Simulation summary

formula, symmetry, experiment, functional, result
KNaSeS, P63mc, -, HSE06, theoretical smallest direct gap 1.86 eV
Sr2NiIrO6, R-3, -, r²SCAN+U, theoretical smallest direct gap 0.85 eV
KCu2VS4, Ama2, -, HSE06, theoretical smallest direct gap 2.14 eV
AgSbTe2, P3m1, AgSbTe2 (Fm-3m): density 7.12 g/cm³ (X-ray density), HSE06, theoretical smallest direct gap 1.07 eV; crystallographic density D_x 6.37 g/cm3
InAl2P3, Cmc21, -, r²SCANh, theoretical smallest direct gap 2.90 eV; crystallographic density D_x 3.29 g/cm3
LiGaS2, Pna21, "optical gap 4.02 eV (at 80 K, from a Tauc plot of absorption, on a single crystal), density 2.94 g/cm³ (calculated X-ray density)", HSE06, theoretical smallest direct gap 4.24 eV; crystallographic density D_x 2.90 g/cm3; energy above the convex hull of competing phases -108 meV per atom
AgP6I, P-1, -, HSE06, theoretical smallest direct gap 1.37 eV; theoretical fundamental gap including spin–orbit effects 1.35 eV
YCuSe2, P2/m, -, HSE06, theoretical smallest direct gap 1.98 eV